- LaKO2 (Fd-3m): r2SCAN meta-GGA average volume per atom 18.4 Å3/atom; vs lab value: LaKO2 (R-3m): volume = 18.49 Å³/atom (diffraction)